Computed values

r2SCAN run on Ga8As3Sb5 (space group Pm), neutral Ga vacancy (site 5 of 8), 32-atom cell, from the pure elements finished: energy of formation = 2.25 eV
r2SCAN run on W2RhPt6 (space group C2/m) finished: volume-normalised absorption cross-section of a small spherical particle in water over 400–700 nm = 9.3 μm²/μm³, volume-normalised absorption cross-section of a small spherical particle in water over 700–1350 nm = 2.8 μm²/μm³
PBEsol, with HSE06's band energies run on γ-cuprous bromide (space group F-43m) finished: share of electron resistivity from LA and TA phonon scattering (nearest 5%) = 5 %, τm (electrons) = 31 fs, electron mobility along the highest-mobility axis (full matrix elements) = 220 cm2/V·s, absolute value of the Seebeck coefficient S at n = 10¹⁸ cm⁻³ (n-type, same model) = 300 μV K⁻¹, conduction-band density-of-states mass from the HSE06 band structure = 0.23 m_e, ρ_acoustic/ρ_total for holes, to the nearest 5% = 5 %
r2SCAN run on Pb3O4 (space group Pbam) finished: average longitudinal optical (LO) phonon energy = 42 meV
r2SCAN run on Sc6GaSb2 (space group P-62m) finished: PDOS(EF) of scandium 3d orbitals per eV per atom of Sc = 0.76, PDOS(EF) of gallium 4s orbitals per eV per atom of Ga = 0.031, PDOS(EF) of gallium 4p orbitals per eV per atom of Ga = 0.14, PDOS(EF) of antimony 5s orbitals per eV per atom of Sb = 0.002, PDOS(EF) of antimony 5p orbitals per eV per atom of Sb = 0.058
r2SCAN+U run on V5O12 (space group C2) finished: electron occupation of the 3d subshell per vanadium atom = 2.9, vanadium 3d band centre (filled states only, valence band top at zero) = -4.74 eV, electron occupation of the 2p subshell per oxygen atom = 4.7, oxygen 2p band centre (filled states only, valence band top at zero) = -3.94 eV
HSE06 run on ZrTi3S6 (space group P-31c) finished: calculated bandgap energy = 0.12 eV
r2SCAN run on Y2ScZrP4 (space group P2/m) finished: unscreened intraband plasma energy = 4.12 eV, lowest-energy plasmon = 17.24 eV, solar-weighted absorptance of an optically thick sample = 60 %, luminous transmittance of a 10 nm thick film = 36 %, spectral width of the indefinite-permittivity range = 0.00 eV, mean interband ε″ (800–2500 nm) = 4.0
r2SCAN run on Y6CO2N3 (space group C2/m) (remark: metallic, and in good metals electrons carry most of the heat) finished: K/μ = 1.36, longitudinal wave speed cL = 7.34 km/s, transverse elastic wave velocity vt = 4.48 km/s, mean sound velocity vm = 4.94 km/s, Debye temperature TD = 601 K, lower limit of lattice thermal conductivity = 1.5 W m-1 K-1
r2SCAN run on HfCo6Zn6 (space group Immm) finished: principal EFG component Vzz at the Hf site = -6.50 ×10²¹ V/m², hafnium electric field gradient (EFG) asymmetry parameter = 0.96, magnitude of CQ(Hf) = 530 MHz, highest zero-field quadrupole resonance frequency of the Hf nuclei = 102 MHz
r2SCAN run on RuRh3Pt12 (space group P4/mmm) finished: D(EF) with spin-orbit interaction = 1.53 per eV per atom, atomisation energy per atom including spin-orbit effects = 5.23 eV/atom
r2SCAN+rVV10 run on Ag4TiSe4 (space group I-42m) finished: E_hull = 61 meV per atom, atomization energy per atom = 3.61 eV/atom, ρ = 6.04 g/cm3
r2SCAN run on Ca2Zn (space group I4/mcm) finished: volume-normalised absorption cross-section of a small spherical particle in water over 400–700 nm = 72 μm²/μm³, volume-normalised absorption cross-section of a small spherical particle in water over 700–1350 nm = 3.8 μm²/μm³
HSE06 run on YNi2In(10-10) slab (space group P6_3/mmc), 7.5 Å film (remark: doubtful: it includes the strain energy of another functional's geometry) finished: surface formation energy = 1.59 J/m²
r2SCAN+U run on Li4MnCr3(PO4)4 (space group Pm) finished: site-projected magnetic moment of Mn = 4.22 μ_B
r2SCAN run on yttrium(III) oxide (space group Pbca) (remark: without LO-TO splitting) finished: ω_max(Γ) = 606 cm⁻¹; vs lab value: Y2O3 (Ia-3): highest zone-centre phonon = 592 cm⁻¹ (powder, Raman)